Calculated properties

Formula, Symmetry, Case, Theory, Remark, Result, measured
LiSb3O8, P21/c, -, r²SCAN, -, hole effective mass at 18° from the c axis 2.1 m_e; effective mass of holes in the plane normal to that direction 1.6 m_e, -
rock-salt CaO, Fm-3m, -, r²SCAN, -, "r2SCAN-BTE phonon thermal conductivity at 300 K, maximised over all directions 28.25 W/m-K", -
ZnInF5, C2/c, -, r²SCAN, -, zinc phonon band centre 199 1/cm; indium phonon band centre 177 1/cm; fluorine phonon band centre 280 1/cm, -
indium tantalate, "Cmmm, orthorhombic", +3% (001) biaxial strain, HSE, -, mean atomic volume 13 Å³/atom, unstrained InTaO4 (P2/c): volume 11.98 Å³/atom (diffraction)
Nb₃V₃CoRh, "R3, rhombohedral", -, LDA, doubtful: it includes the strain energy of another functional's geometry, "energy of mixing ΔE_mix (reference states: Nb₆CoRh and V₆CoRh, both in space group Pm3̄) 40.60 meV/atom", -
LiZnGaGeP₂S₂, "P4̄2₁m, tetragonal", temperature: 300, Boltzmann equation in r²SCAN, -, "directionally averaged lattice thermal conductivity κL at 300 K from the r2SCAN phonon BTE 15.68 W/m-K; minimum over directions of the r2SCAN lattice thermal conductivity (LTC) at 300 K 5.97 W/m-K; maximum-to-minimum directional phonon thermal conductivity ratio at 300 K from the r²SCAN functional 3.4; mean relative phonon linewidth at 300 K (r2SCAN) 0.8 %; Wigner coherence term as a fraction of the total lattice thermal conductivity at 300 K (r2SCAN, Boltzmann transport) 1.07 %", -
YCuTe₂, "P3m1, trigonal", temp. 300 K, r²SCAN+rVV10, -, percentage ratio of third-order to harmonic forces under classical thermal sampling 22; percentage of the inverse lifetime of heat-carrying phonons due to four-phonon collisions 11; wave-like tunneling share of κL in percent 2, -
KH₃Se₂O₈, "P2₁/c, monoclinic", "Ba substituting for K (BaK), host decomposition products as atomic reservoirs", r²SCAN with HSE06 band edges, further charges may be stable, formation energy ΔEf with the Fermi level at the center of the bandgap 0.90 eV, -